First-principles data

Within MACE-MPA-0 (machine-learned potential), tetragonal ordered Cd0.5Zn0.5Te in I-42d is found to have a volume of 33 Å³/atom.
As measured, Ga0.25Al0.75N (alloy, wurtzite, P63mc) has a band gap of 5.25 eV (film, 300 K, deep-UV photoluminescence). tetragonal ordered Ga0.25Al0.75N in P-4m2 (+1% biaxial strain in the (100) plane) was studied in hybrid DFT (HSE06), where its theoretical smallest direct gap equals 4.521 eV.
Within hybrid DFT (HSE06), orthorhombic Bi3GaS6 (010) in Cmc2_1 (terminated by 2 S, with S and 3 Bi beneath, from the bulk band edges) is found to have a surface electron affinity of 4.5 eV.
Mg6SSe4Te in P3m1 was studied in DFT (LDA), where its hole mass (harmonic mean over directions) equals 0.492 m_e.
hexagonal LaHBr2 in P6_3/mmc (at 300 K) was studied in r2SCAN+rVV10, where its median free path (heat carriers) equals 40 nm, its median speed (heat carriers) equals 2.2 km/s and its median lifetime (heat carriers) equals 17 ps.
Within DFT (r2SCAN), orthorhombic ordered Hf0.75Zr0.25 in Imm2 is found to have an elastic constant (C11) of 183 GPa, an elastic constant (C12) of 65.0 GPa, an elastic constant (C13) of 70.0 GPa, an elastic constant (C22) of 193 GPa, an elastic constant (C23) of 65.2 GPa and an elastic constant (C33) of 182 GPa.
Al0.5625Ga0.4375As0.5625Sb0.4375/GaAs0.625Sb0.375 on InP(001) was studied in HSE06 with spin–orbit coupling, where its electron barrier from the first layer into the second equals -0.540 eV, its hole barrier from the first layer into the second equals -0.281 eV, its theoretical first layer's gap equals 1.457 eV and its theoretical second layer's gap equals 0.637 eV.
Within DFT (r2SCAN), a substitutional tin impurity at the aluminum site (next to 6 Al, 2 Cu and 4 Mo) in orthorhombic Mo4NiCuAl10 in Pmmm (1 in 20) is found to have a substitution energy of 1.0 eV.
Within DFT (r2SCAN), hexagonal Fe3Si in P6_3/mmc is found to have an absorption of a small sphere in water (400 to 700 nm) of 15 μm²/μm³ and an absorption of a small sphere in water (700 to 1350 nm) of 5.6 μm²/μm³.
rhombohedral In4AlP2As3 in R3m was studied in DFT (LDA) (remark: doubtful: it includes the strain energy of another functional's geometry), where its energy of formation equals -0.3 eV/atom.
Within r2SCAN+rVV10, tetragonal Y2MgSb4 in P-4m2 is found to have a mean interband ε2 from 800 to 2500 nm of 12.
monoclinic Li47TcO24 in Pm was studied in DFT (r2SCAN), where its net moment equals 0.0 μB/atom.
Within hybrid DFT (HSE06), a substitutional yttrium impurity at the calcium site in orthorhombic Ca2Sn in Pnma (site 4c at 0.16 0.25 0.57) (remark: further charges may be stable) is found to have a transition level above valence band (+1/0) of 0.39 eV and a transition level below conduction band (+1/0) of 0.00 eV.
Within DFT (r2SCAN), monoclinic SrCa2TeO6 in P2_1/c is found to have an elastic constant (C46) of -2.0 GPa.
tetragonal Sr2RhZn3Ga4 in P-4m2 was studied in DFT (r2SCAN), where its interband ε2 (3 eV) equals 11 and its interband ε2 (5 eV) equals 5.8.
amorphous In0.58Sn0.42Ox was studied in DFT (r2SCAN) (remark: a learned potential made the glass), where its static dielectric constant equals 15.466.